DFT results

Compound, Space group, System, Theory, Remark, Result, experimental value
IrNiSi2, Pmn21, -, r²SCAN, -, modulus of elasticity in shear 113 GPa; modulus of elasticity in tension 287 GPa, -
C8H12CaN2O8, P21/c, -, r²SCAN+rVV10, -, hole effective mass along c 2.1 m_0; mh* (∥ b) 2.5 m_0, -
Hg5Te6Zn, P3m1, "V_Te⁰ (site 6 of 6), supercell of 48 atoms", r²SCAN, -, calculated energy gap between occupied and unoccupied states 0.073 eV, -
AgGe2LaMn, I-4m2, -, r²SCAN, -, 450 nm reflectance 49 %; 550 nm reflectance 48 %; 633 nm reflectance 46 %; 650 nm reflectance 46 %, -
GeLaPt3, P4mm, -, r²SCAN, -, modulus of elasticity in shear 54.5 GPa; modulus of elasticity in tension 145 GPa; Poisson's ratio 0.33; crystal density 13.7 g/cc; bulk modulus 141 GPa; universal elastic anisotropy index 0.04, -
scheelite-type O4VY, I41/a, -, optB88-vdW, -, calculated max. energy gap near EF 2.900 eV; calculated energy gap between occupied and unoccupied states 2.900 eV, O4VY (I41/amd): band gap = 3.78 eV (optical absorption)
Mn3NTi3, Fd-3m, -, GGA-PBEsol, -, bulk modulus 230 GPa, -
Sc2V3O8, P-1, "(010) surface, ending in O over O and ScV", r²SCAN+U, -, occupied surface-state energy relative to the VBM 0.24 eV; directionally averaged tensile surface stress 1.5 N/m, -
CuO6P2, C2/c, calculated at 300 K, r²SCAN, -, median speed of the phonons responsible for heat conduction along the hardest heat-flow direction 1.1 km/s, -
Cu4PdPt15, P4/mmm, -, r²SCAN, -, DOS(EF) 0.85 per eV per atom, -
TaNb4, R-3m, -, OFR2, -, atomic volume 17.7 Å^3/atom, -
Co2LaLuSi2, Imma, uniaxially strained by -2.4% along [100], PET-OMat-S (machine-learned potential), -, lowest optical-branch frequency at the BZ center (negative for an imaginary mode) 88.48 cm⁻¹, -
4H-SiC, P63mc, Ga on Si's site next to N on C's site, r²SCAN, -, lowest total energy found for defects 3.61 Å apart minus that of the nearest pair in the 0 charge state 0.57 eV; lowest total energy found for defects 3.62 Å apart minus that of the nearest pair in the 0 charge state 0.57 eV, -
C17H10F5FeNO, P21, -, r²SCAN+rVV10, -, minimum iron–carbon bond distance d_min 2.00 Å, -
PtSr2Zn, Amm2, -, r²SCAN, -, elastic tensor component C44 23.4 GPa; elastic tensor component C55 20.6 GPa; elastic tensor component C66 20.6 GPa, -
Ca2P2S6, R-3, -, r²SCAN+rVV10, -, strain ε of the layer when freed from the bulk 0.0 %; repeat distance per layer in the bulk 6.46 Å; nearest atom-pair distance across the interlayer gap 3.76 Å, -
CrFe2Se4, P-1, -, r²SCAN, -, elastic tensor component C45 1.5 GPa; elastic tensor component C46 2.6 GPa; elastic tensor component C56 7.5 GPa, -
Mg2Ru2Ga, P4/mbm, -, r²SCAN with spin–orbit coupling, -, magnetic anisotropy constant K 1.85 MJ/m³; E_MAE 0.48 meV per magnetic atom; anisotropy field 23 T; magnetic hardness parameter 7.45; upper bound on (BH)_max 8 kJ/m³; net spin magnetization 0.20 T, -
VNiIr2, R-3m, -, r²SCAN, -, average Bader volume of V 8.7 Å³; average Bader volume of Ni 11.4 Å³; average Bader volume of Ir 16.0 Å³, -
CaO4Sc2, Cmcm, calculated at 300 K, r²SCAN, -, cubic force at classical thermal amplitudes (% of harmonic) 14; 4ph percentage of the scattering rate of heat-carrying modes 9; 100 × κC/(κP + κC) 5, -
Bi2MnO8Ru, Cmmm, calculated at 300 K, r²SCAN+U, -, cubic force at classical thermal amplitudes (% of harmonic) 16; 4ph percentage of the scattering rate of heat-carrying modes 5; 100 × κC/(κP + κC) 5, -
CGe6Sn, Cm, -, GFN1-xTB (tight binding), -, atomic volume 21.8 Å^3/atom, -
Cs3H8Hg2Na, P-3m1, -, r²SCAN with spin–orbit coupling, -, hole-band spin splitting 0.00 meV; valence-band spin-splitting coefficient α 0.00 eV Å; conduction band spin-splitting energy 0.00 meV; conduction-band spin-splitting coefficient α 0.00 eV Å, -
BaKSb, F-43m, "(1 1 0) facet, 17.3 Å slab", r²SCAN, -, surface energy 0.37 J m⁻², -
Sm2Ti2O5S2, I4/mmm, Tm on Sm's site, r²SCAN with HSE06 band edges, 4f levels left out, E(1+/0) - E_VBM 0.10 eV; E_CBM - E(1+/0) 1.87 eV, -
"F-43m InAs(100) on F-43m AlSb(100), fit 2", -, -, r²SCAN+rVV10 with dielectric-dependent hybrid r²SCAN band edges, this method missed its lab check, conduction band offset ΔEc (positive if lower in AlSb) -1.50 eV, "the interface of AlSb with InAs: conduction band offset = 1.35 eV (AlSb's edge is the higher, InAs Gamma minimum to AlSb X minima)"
Ca2GeZn3, Fmmm, -, r²SCAN, -, formation enthalpy -0.44 eV per atom, -
BC8 Si, -, uniaxially strained by -1.2% along [111], r²SCAN, without LO-TO splitting, highest-frequency Γ mode without LO–TO splitting 461 cm⁻¹, "unstrained Si (diamond cubic, Fd-3m): highest zone-centre phonon = 520.4 cm⁻¹ (Raman spectroscopy)"
CsAuTe, Pmma, -, GW (G0W0@r²SCAN), -, QP renormalization factor Z_VBM 0.77; quasiparticle weight at the conduction band minimum 0.81; calculated energy gap including spin-orbit interaction 2.27 eV; calculated minimum direct band gap with spin-orbit coupling 2.27 eV, -
CsYGeS3, P21/m, -, r²SCAN+rVV10, -, average Bader volume of Cs 36.6 Å³; average Bader volume of Y 14.3 Å³; average Bader volume of Ge 18.1 Å³; average Bader volume of S 33.0 Å³, -
chalcopyrite AlAs2Ga, -, -, r²SCAN, -, E − E(P-4m2) -0.37 meV per atom, -
Mg2N2Rh, I4/mmm, -, r²SCAN, -, maximum local magnetic moment 0.70 μ_B; magnetic polarization J 0.00 T; abs(P(EF)) 0.00 %; magnetic energy difference ΔE = E_other − EFM (lowest-energy other order) -134 meV per magnetic atom, -